DFT results

When rutile RuO₂ is calculated with DFT-r2SCAN, the DOS within ~0.2 eV of E_F is 0.478 states/eV per atom, the direction-averaged Drude plasma frequency is 3.433 eV, the intraband plasma frequency ω_p (E ∥ ab) is 3.500 eV, the intraband plasma energy for polarisation parallel to the c axis is 3.295 eV, the orientationally averaged ρλ figure of merit is 14.09 10⁻¹⁶ Ω m² and the basal-plane resistivity scaling figure of merit (ρ_0λ) is 13.60 10⁻¹⁶ Ω m². Measurements on it find a plasma energy of 5.22 eV (Drude term of Drude-Lorentz fit, bulk) and a plasma energy of 3.16 eV (in the basal plane, reflectivity).

When 2H-CdI₂ (P3̄m1) is calculated with r2SCAN, of the electrons alone, at long wavelengths, the birefringence Δn is 0.203 and the refraction index is 2.176. Experiment gives CdI2 (phase not stated) a size of the birefringence of 0.2 (single crystal, at 650 nm, approximate, uniaxial negative) and a refractive index of 2.7 (at 600 nm).